Simulation summary

| Crystal | Symmetry | System | Functional | Remark | Result | experiment |
|---|---|---|---|---|---|---|
| AgCdSeF | P4/nmm | - | GGA-PBEsol | - | density of states within about 0.2 eV of the Fermi level 0.126 states/eV per atom | - |
| PdTe$_5$ | P2/m | shear strain of +3.6% between the [100] and [010] directions | HSE | - | density of states within about 0.2 eV of the Fermi level 0.274 states/eV per atom; energy relative to the unstrained cell 2.973 meV/atom; shear stress 0.836 GPa | - |
| MoNb$_3$C$_2$N$_2$ | P3m1 | - | vdW-DF-cx | - | density of states within about 0.2 eV of the Fermi level 0.309 states/eV per atom | - |
| YTi$_2$ | R-3m | lattice parameters set to YSc$_2$ values | rSCAN | - | density of states within about 0.2 eV of the Fermi level 1.579 states/eV per atom; mean Fermi velocity 1.771 10⁵ m/s | - |
| Ca$_2$CuIn | P4/mmm | lattice parameters set to Ca$_2$AgIn values | HSE | - | density of states within about 0.2 eV of the Fermi level 0.586 states/eV per atom | - |
| WZrS$_2$Se$_2$ | P3m1 | under biaxial strain of +1.6% in the (0001) plane | GFN1-xTB (tight binding) | doubtful: it relaxed to a cell whose proportions differ from the given one's by over 8% | density of states within about 0.2 eV of the Fermi level 0.645 states/eV per atom; energy relative to the unstrained cell 5.647 meV/atom; mean in-plane stress, positive in tension 2.704 GPa | - |
| Ta | Im-3m | under biaxial strain of -1% in the (111) plane | optB86b-vdW | - | density of states within about 0.2 eV of the Fermi level 1.361 states/eV per atom; mean Fermi velocity 5.933 10⁵ m/s; Drude plasma energy (mean over directions) 9.030 eV; Drude plasma energy (in the basal plane) 9.028 eV; Drude plasma energy (along c) 9.036 eV; resistivity times mean free path, ρλ (mean over directions) 4.143 10⁻¹⁶ Ω m² | unstrained Ta (Im-3m): plasma energy = 6.2 eV, plasma energy = 7.2 eV (295 K, Drude fit) |
| SrPdP(11-20) surface | P-6m2 | 10.2 Å thin film | r2SCAN+D3(BJ)-ATM+SOC | - | density of states within about 0.2 eV of the Fermi level 0.556 states/eV per atom | - |
| LaPdGaAl$_2$ | Imm2 | - | HSE | - | density of states within about 0.2 eV of the Fermi level 0.355 states/eV per atom | - |
| Y$_2$IrNi$_3$ | R-3m | lattice parameters set to Sc$_2$IrNi$_3$ values | HSE | - | density of states within about 0.2 eV of the Fermi level 0.641 states/eV per atom | - |
| La$_4$PdAg$_3$ | Pmm2 | under biaxial strain of -1.5% in the (001) plane | r2SCAN+SOC | - | density of states within about 0.2 eV of the Fermi level 0.867 states/eV per atom | - |
| TiCu$_2$Pt | P4/mmm | - | r²SCAN | - | density of states within about 0.2 eV of the Fermi level 0.857 states/eV per atom; mean Fermi velocity 3.407 10⁵ m/s; spin polarisation near the Fermi level 15.48 %; largest spin moment on one atom 0.583 μB | - |
| TlInS | Cmcm | under biaxial strain of -2.4% in the (001) plane | r2SCAN+SOC | - | density of states within about 0.2 eV of the Fermi level 0.185 states/eV per atom | - |
| NbPdSi(10-10) surface | P-62m | 3.7 Å thin film | mBEEF | - | density of states within about 0.2 eV of the Fermi level 0.601 states/eV per atom | - |
| BaAu$_2$Sn$_2$ | I4/mmm | shear strain of +3% between the [110] and [001] directions | r²SCAN | - | density of states within about 0.2 eV of the Fermi level 0.430 states/eV per atom; energy relative to the unstrained cell 2.076 meV/atom; shear stress 0.878 GPa | - |
| BaLaCuO4 | I4mm | +3% biaxial strain in the (001) plane, other dimensions held | HSE | doubtful: it relaxed to a cell whose proportions differ from the given one's by over 8% | density of states within about 0.2 eV of the Fermi level 0.291 states/eV per atom; energy relative to the unstrained cell 20.43 meV/atom; mean in-plane stress, positive in tension 7.083 GPa | - |